Calculated properties

## B2 F8 Sr1 in I4/m, No. 87
r²SCAN+rVV10 results
V/N: 15.4 Å³/atom
experiment: B2 F8 Sr1 (Pbca): volume 14.03 Å³/atom (296 K, diffraction)

## Nd2Ti2O7 in P-1, no spin
DFT-r2SCAN results
V/N: 12.4 Å³/atom
experiment: Nd2Ti2O7 (P21): volume 12.25 Å³/atom (diffraction)

## InLiZnS2 in I-4m2
DFT-PBEsol results
V/N: 19.6 Å³/atom

## Nb₂CSn MAX phase in P6₃/mmc, No. 194
DFT-PBEsol results
V/N: 15.6 Å³/atom

## Br1 Cu2 La2 in P6̄m2, No. 187
r²SCAN+rVV10 results
V/N: 25.5 Å³/atom

## Ruddlesden-Popper Sr₂TiO₄, -3% biaxial strain parallel to (001)
WC results
V/N: 12.9 Å³/atom
experiment: unstrained Sr2TiO4 (I4/mmm): volume 13.58 Å³/atom (diffraction)

## Cl4 O2 Rb1 Re1 in P1, No. 1, without spin polarization
r²SCAN+rVV10 results
V/N: 23.9 Å³/atom

## Al3 As2 Sb1 in I4̄m2, No. 119
vdW-DF-cx results
V/N: 25.5 Å³/atom

## Br3 Gd1 N1 in F222, No. 22
DFT-r2SCAN results
V/N: 41.6 Å³/atom

## vacancy-ordered double perovskite Rb2TeBr6 in Fm-3m
DFT-PBE results
V/N: 37.9 Å³/atom

## VFeSb in F-43m
PET-MAD-S 1.6 (machine-learned potential) results
V/N: 15.8 Å³/atom

## Pt4 Rb1 Si1 in Cmcm, No. 63, without spin polarization
DFT-r2SCAN results
V/N: 19.6 Å³/atom

## Lu2Ir3Al in P63/mmc, no spin
DFT-r2SCAN results
V/N: 17.1 Å³/atom

## Fe2 O8 V3 in Cm, No. 8
r²SCAN+U results
V/N: 10.7 Å³/atom

## Heusler ScCu₂Al
DFT-PBEsol results
V/N: 14.4 Å³/atom

## Cl2 Li1 Rb1 in P3₁21, No. 152
DFT-r2SCAN results
V/N: 29.4 Å³/atom

## F3 Mn1 in Imma, No. 74
r²SCAN+U results
V/N: 13.8 Å³/atom
experiment: F3 Mn1 (C2/c): volume 12.55 Å³/atom (diffraction)

## Pd2GeSi in Pmm2
DFT-PBEsol results
V/N: 14.7 Å³/atom

## Fe2 Hf3 O13 Ta2 in Cm, No. 8
DFT-PBE results
V/N: 13.6 Å³/atom

## B2 Co2 Zr1 in I4/mmm, No. 139
DFT-r2SCAN results
V/N: 10.2 Å³/atom

## Ca1 Mg2 N2 in P3̄m1, No. 164
DFT-PBEsol results
V/N: 13.0 Å³/atom

## Cu3MgS8 in P21
DFT-r2SCAN results
V/N: 17.0 Å³/atom

## LiBe4AlN4 in P2/c
DFT-r2SCAN results
V/N: 6.9 Å³/atom

## rock-salt CaS
DFT-PBE results
V/N: 23.3 Å³/atom
experiment: volume 23.03 Å³/atom (diffraction)

## Au1 Cs1 S1 in Cmcm, No. 63
DFT-r2SCAN results
V/N: 34.0 Å³/atom

## La3 Pt2 in R3̄, No. 148
DFT-r2SCAN results
V/N: 28.0 Å³/atom

## V2OCl6 in C2/m
r²SCAN+U+rVV10 results
V/N: 21.2 Å³/atom

## Cs1 Te2 Tl3 in P3m1, No. 156
r²SCAN+rVV10 results
V/N: 39.4 Å³/atom

## Cu1 Fe2 Li1 Se4 in Pc, No. 7
r²SCAN+rVV10 results
V/N: 21.7 Å³/atom

## NaSr2Pd3Zn2 in Cmcm
DFT-r2SCAN results
V/N: 22.4 Å³/atom

## GeS2 in Pnma
DFT-r2SCAN results
V/N: 24.1 Å³/atom
experiment: GeS2 (I-42d): volume 22.88 Å³/atom (diffraction)

## Ca2 Pd2 Zn1 in Immm, No. 71
DFT-PBEsol results
V/N: 20.7 Å³/atom